Computed values

EAM (force field) run on Ti3Mo in Immm finished: compression modulus = 133 GPa
B3LYP run on wolframite-type MgWO4 in P2/c finished: compression modulus = 139 GPa [lab value: bulk modulus 160 GPa (wolframite, powder, high-pressure x-ray diffraction)]